Zn₅Se₄Te (#119), -2% biaxial strain in the (100) plane | r2SCAN meta-GGA | minimum optical phonon frequency ω_min at the Γ point (imaginary modes negative) 47.53 cm⁻¹
ZnPd₂Mg₈ (#12) | r2SCAN meta-GGA | elastic stiffness C44 40.5 GPa | elastic stiffness C55 16.9 GPa | elastic stiffness C66 33.7 GPa | elastic stiffness C15 -5.7 GPa | elastic stiffness C25 1.8 GPa | elastic stiffness C35 5.3 GPa
In7Te (Fm-3m), +1.5% uniaxial strain along [110] | DFT-LDA (remark: doubtful: the k-mesh, or the interpolation on it, may be too coarse) | DOS near E_F (about ±0.2 eV) 0.391 states/eV per atom
Al₃AuLa₂ (#69) | r2SCAN meta-GGA | 5d-projected electron count per La site in the occupied bands 2.1 | centre of gravity of the occupied La 5d states with respect to the Fermi energy -1.95 eV | 4f-projected electron count per La site in the occupied bands 0.1 | centre of gravity of the occupied La 4f states with respect to the Fermi energy -1.51 eV | 5d-projected electron count per Au site in the occupied bands 9.5 | centre of gravity of the occupied Au 5d states with respect to the Fermi energy -4.93 eV
CrKSe₂ (#160) | r2SCAN meta-GGA | net spin moment 0.75 μB per atom [measured: CrKSe2 (R-3m): saturation moment per atom 0.6825 μB (in a saturating field, 2 K, vibrating-sample magnetometry)]
GaSr₂SiN (#11) | DFT (PBEsol) | mean atomic volume 22.5 Å3/atom
HfPu₂Rb₂S₆ (#12) | HSE06 hybrid DFT | computed minimum direct band gap 2.50 eV
AlGaIr₂ (#123), partner: Cu(001), face: (0 0 1) | a learned potential, on a structure that it relaxed and DFT didn't | ML force field W_adh for the interface with Cu(001) (MLFF-optimised structure, not re-optimised by DFT) 2.85 J/m²
Zn₃CoLa₄ (#123) | r2SCAN meta-GGA | elastic stiffness C11 77.6 GPa | elastic stiffness C12 33.6 GPa | elastic stiffness C13 37.8 GPa | elastic stiffness C33 75.0 GPa | elastic stiffness C44 30.7 GPa | elastic stiffness C66 34.5 GPa
Ba2PoF8 (Imm2) | r2SCAN+SOC | band gap E_g including spin-orbit coupling (r2SCAN) 4.27 eV
ZnCd₂Cu₄ (#148) | r2SCAN meta-GGA | ρ 9.01 g/cm3 | signed distance to the hull of all other phases (positive above) 34 meV per atom | cohesive energy 2.76 eV atom⁻¹ | total density of states (TDOS) at E_F 0.38 per eV per atom
Ni₄Pt₄Fe (#139) | r2SCAN meta-GGA (remark: doubtful: it includes the strain energy of another functional's geometry) | E_form -0.19 eV atom⁻¹
YKAs₂O₇ (#5) | r2SCAN meta-GGA | electron effective mass in a direction tilted 19 degrees from the a axis 0.47 m_0 | electron m* at 19° relative to the a–b plane normal 0.57 m_0 | effective electron mass in the b direction 0.64 m_0
AlMgYSe₄ (#74), F_Se, site 8h at 0 0.01 0.75, in the growth that favours it most | r2SCAN+rVV10 with HSE06 band edges | formation energy in the +1 charge state with the Fermi level at the valence band maximum -0.53 eV | formation energy in the 0 charge state with the Fermi level at the valence band maximum 0.85 eV
MnRb₄As₂S₈ (#2) | r2SCAN+rVV10 | net spin moment 0.00 μB per atom
Bi₂Ba₃Sb₄ (#12) | r2SCAN+rVV10 | real part of the relative permittivity at 633 nm 3.7 | absorptive part ε_2 of the complex permittivity for 633 nm light 13
RuTa₂Ge₂ (#127) | r2SCAN meta-GGA | mean atomic volume 15.9 Å3/atom
Co₂Zr₂Mg (#71) | r2SCAN meta-GGA | minimum Co–Co interatomic distance 2.21 Å | minimum zirconium–cobalt bond distance d_min 2.63 Å | minimum magnesium–cobalt bond distance d_min 2.66 Å
ThCuIn (F-43m) | r2SCAN meta-GGA | 5s-projected electron count per In site in the occupied bands 1.2 | centre of gravity of the occupied In 5s states with respect to the Fermi energy -5.46 eV | 5p-projected electron count per In site in the occupied bands 2.3 | centre of gravity of the occupied In 5p states with respect to the Fermi energy -1.69 eV
W₂Nd₂O₉ (#14) | r2SCAN meta-GGA | electron mass parallel to the c-axis 1.6 m_0 | effective electron mass along a* 14 m_0 | effective electron mass in the b direction 20 m_0
beta-Ga₂O₃, S_O-C_O | HSE06 hybrid DFT | trap level E_t − E_v (+2/0) 1.91 eV | trap depth E_c − E_t (+2/0) 2.27 eV
SiBr₃ (#148) | r2SCAN+D3(BJ) | minimum optical phonon frequency ω_min at the Γ point (imaginary modes negative) 28.16 cm⁻¹
ZnPb₂S₃ (#71) | r2SCAN meta-GGA | ρ 6.887 g/cm3 | average nearest-neighbor distance 2.681 Å | a 3.875 Å | lattice constant b 5.855 Å | cell parameter along the c axis 12.24 Å | Zn-site bond length averaged over the 6 nearest neighbours 2.674 Å
AlY₄La (#123) | r2SCAN meta-GGA | average QTAIM charge of La -0.20 e | average QTAIM charge of Y 0.50 e | average QTAIM charge of Al -1.80 e
MnCo₂S₄ (#91) | r2SCAN meta-GGA | resistivity × MFP, worst axis 47.3 ×10⁻¹⁶ Ω m² | transport spin polarization P_t 99 %
FeMnGdSrO₆(010) slab (#4) | r2SCAN+U (remark: may be polar) | specific surface energy 1.45 J/m²
Zn3MnS4 (P3m1) | r2SCAN shifted to the HSE06 gap | refractive index n (λ → ∞) 2.29 | ε_inf 5.24 | refractive index at a wavelength of 589 nm 2.39 | Δn (long-wavelength limit) 0.014 | optical birefringence at 589 nm 0.023 | Abbe number 17
MgBa₂P₂ (#36) | r2SCAN+rVV10 and r2SCAN | electron Fröhlich coupling constant 1.01 | electron polaron binding energy E_p 33 meV | electron polaron effective mass 0.57 m_0 | dimensionless Fröhlich hole–phonon coupling constant 1.20 | hole-polaron binding energy E_b 39 meV | effective mass of the hole polaron 0.81 m_0
ScAgSrSe₃ (#12) | r2SCAN meta-GGA | elastic stiffness C46 0.5 GPa
LaSi₃N₅ (#19) | r2SCAN meta-GGA | maximum Pockels coefficient r_max 0.61 pm/V | maximum electro-optic figure of merit n³r 6.80 pm/V | max. EO figure of merit n³r/ε_r (ε_r parallel to the field) 0.47 pm/V
YRh2Ga2 (I4/mmm) | r2SCAN meta-GGA (remark: metallic, and in good metals electrons carry most of the heat) | bulk/shear modulus ratio 2.80 | speed of longitudinal sound waves 4.84 km s⁻¹ | shear wave velocity 2.38 km s⁻¹ | mean acoustic wave velocity 2.67 km s⁻¹ | Debye temp. 306 K | minimum lattice contribution to the thermal conductivity 0.79 W/m-K
InAuLa (#62) | r2SCAN meta-GGA | imaginary part of the interband dielectric function at 3 eV 9.4 | imaginary part of the interband dielectric function at 5 eV 7.1